Compound, Symmetry, Case, measured, Functional, Remark, Result
YAuO2, P63/mmc, -, -, PBEsol, -, calculated lowest direct bandgap 2.611 eV
Ge, -, "(001) biaxial strain, ε = +0.75%", -, PBEsol, doubtful, DOS within ~0.2 eV of E_F 0.021 states/eV per atom
LiIn2AsSe2, I-4m2, -, -, r²SCAN+rVV10, -, crystallographic density D_x 4.89 g/cm3; energy above the lowest-energy combination of other phases 8 meV atom⁻¹; energy of cohesion 3.36 eV/atom
MoO3, "P4/nmm, No. 129", -, MoO3 (Pnma): volume 12.69 Å³/atom (diffraction), PBEsol, -, V/N 14.0 Å³ per atom
"GaSb, doped with 10^19.38 cm⁻³ Zn, grown at 600 °C with anion share 0.6 and 10^−1 bar of hydrogen, annealed at 400 °C", -, -, -, HSE (33% exact exchange) defect energies in mass action, -, log10 of the free hole concentration p in cm⁻³ 19.38; log10 of the compensating charge density in e/cm³ 13.94; thermodynamic supersaturation -0.538 eV
Rb4CuO4, C2/m, -, -, r²SCAN, -, net spin moment 0.11 μ_B/atom
MoNbSi, "P3m1, No. 156", lattice parameters set to TaNbSi values, -, PBEsol, -, "phonon-limited in-plane resistivity ρ_ab at 300 K 38.80 μΩ cm; ρ_c (phonon-limited, 300 K) 45.76 μΩ cm; e-ph coupling constant 1.277; mean free path of electrons at 300 K 2.382 nm"
ScRh4Be6, "P-6m2, No. 187", -, -, r²SCAN, -, crystallographic density D_x 6.53 g/cm3; energy above the lowest-energy combination of other phases 303 meV atom⁻¹; energy of cohesion 4.79 eV/atom; DOS at the Fermi level 0.36 per eV per atom
W2Pt6In2P, P4/mmm, -, -, r²SCAN, -, crystallographic density D_x 16.78 g/cm3; energy above the lowest-energy combination of other phases 461 meV atom⁻¹; energy of cohesion 5.32 eV/atom; DOS at the Fermi level 0.65 per eV per atom
Ba2CoRuO6, P-3m1, "double counting: fixed, kelvin: 600", -, "PBEsol+DMFT at 600 K with a fixed double counting, paramagnetic", -, charge gap of the paramagnetic DMFT solution 0.3 eV; maximum single-axis long-lived local moment of the paramagnetic phase from DMFT 1.9 μB; maximum DMFT instantaneous local moment √⟨m_z²⟩ 2.31 μB
RuAgPt2, "P3m1, No. 156", -, -, PBEsol, without LO-TO splitting, top zone-centre optical mode 221 cm⁻¹
TlIn, "R-3m, No. 166", -, -, PBEsol, -, DOS within ~0.2 eV of E_F 0.500 states/eV per atom; Fermi-surface average of v_F 11.39 10⁵ m/s
LiBaGe2, Pnma, -, -, r²SCAN+rVV10, -, net spin moment 0.00 μ_B/atom
4H-SiC, "P63mc, No. 186", P63mc starting geometry (form 1), "band gap 3.2 eV (4H, scanning tunnelling spectroscopy)", SCAN, -, calculated VBM–CBM gap 2.60 eV
HfVMoGa4, "I-4m2, No. 119", -, -, r²SCAN, -, calculated VBM–CBM gap 0.00 eV
B4SeS3, "R-3m, No. 166", -, -, r²SCAN, -, net spin moment 0.00 μ_B/atom
CuMg, Pm-3m, "Au substituting for Mg, 1 in 16", -, PBEsol, -, DOS within ~0.4 eV of E_F 0.288 states/eV per atom
CaCAs2, "R-3m, No. 166", -, -, HSE06@PBE, -, calculated VBM–CBM gap 1.11 eV
EuPdBi, "P63mc, No. 186", -, -, r²SCAN, -, bulk modulus K 60 GPa
CuRhP, "P-62m, No. 189", -, -, SevenNet-l3i5 (machine-learned potential), -, lowest optical phonon frequency at Γ (imaginary shown as negative) -109.8 cm⁻¹
SrCaHg2, Fm-3m, "wavelength: 633, thickness: 10", -, "PBEsol, for the best-conducting or the mean polarisation", -, lowest plasmon resonance energy (max-conductivity or avg. polarization) 3.79 eV
Sr2(PF6)2ClF, "C2, No. 5", -, -, r²SCAN, -, crystallographic density D_x 3.30 g/cm3; energy of cohesion 4.47 eV/atom
LuOs, "Fm-3m, No. 225", spin-unpolarized, -, r²SCAN, -, V/N 21.3 Å³ per atom
bcc In(110) surface, -, t_film = 13.5 Å, "In (I4/mmm): mean surface energy 0.674 J/m² (high temperature, near melting point)", RPBE, doubtful: it includes the strain energy of another functional's geometry, surface energy γ 0.20 J/m^2